First-principles data

DFT-r2SCAN run on CuAlCr4S8 in F-43m, No. 216 finished: net moment = 0.00 μB/atom
PBE0 run on BaBi2O6 in P-31m, No. 162 finished: net moment = 0.00 μB/atom
AM05 run on TiNi7 in P-6m2, No. 187 finished: net moment = 0.16 μB/atom
PBEsol+U run on FeZn3O4 in Amm2, No. 38, spins up-up-down finished: net moment = 0.16 μB/atom
r2SCAN+U run on Li4Cu3Cr3Sb2O16 in Cm, No. 8 finished: net moment = 0.11 μB/atom
r2SCAN+rVV10 run on Tl4CeY3S8 in R-3m, No. 166 finished: net moment = 0.06 μB/atom
r2SCAN+U run on La5NiRe3O16 in P-1 finished: net moment = 0.00 μB/atom
DFT-r2SCAN run on Zn3OH2(OH)2 in Imm2 finished: net moment = 0.00 μB/atom
r2SCAN+U run on Cr6O11 in P-1, No. 2 finished: net moment = 0.82 μB/atom
DFT-r2SCAN run on KGe (potassium monogermanide) in P-43n, No. 218 finished: net moment = 0.00 μB/atom
r2SCAN+U+rVV10 run on CoC2O4·4H2O in P-1 finished: net moment = 0.00 μB/atom
r2SCAN+rVV10 run on AuPuBr6 in C2/m, No. 12 finished: net moment = 0.00 μB/atom
r2SCAN+rVV10 run on Sb4SiSe8 in F-43m, No. 216 finished: net moment = 0.00 μB/atom
DFT-r2SCAN run on Li6Zn3N4 in P3m1, No. 156 finished: net moment = 0.00 μB/atom
HSEsol run on 9R-barium ruthenium trioxide (remark: in its own antiferromagnetic order) finished: net moment = 0.00 μB/atom; vs lab value: BaRuO3 (3C cubic perovskite, Pm-3m): saturation moment per atom 0.16 μB
r2SCAN+rVV10 run on Ba5La3Ga4O16 in P1, No. 1 (remark: the magnetic order is undecided) finished: net moment = 0.03 μB/atom
DFT-PBEsol run on NbCo4Ga3 in I4/mmm, No. 139 finished: net moment = 0.28 μB/atom
DFT-r2SCAN run on ScIr5SnB3 in Pmc21 finished: net moment = 0.00 μB/atom
r2SCAN+U run on PbPuV2O8 in C2/m, No. 12 finished: net moment = 0.33 μB/atom
DFT-PBEsol run on SmCoSi in P4/nmm, No. 129 finished: net moment = 2.02 μB/atom
DFT-r2SCAN run on FeNi4Pt7 in P-1, No. 2 finished: net moment = 0.77 μB/atom
DFT-r2SCAN run on V5MnSi2 in P-4m2, No. 115 finished: net moment = 0.00 μB/atom
DFT-r2SCAN run on Zr4Tc in I4/m, No. 87 finished: net moment = 0.00 μB/atom
DFT-r2SCAN run on In2WO3 in Pmmm, No. 47 finished: net moment = 0.00 μB/atom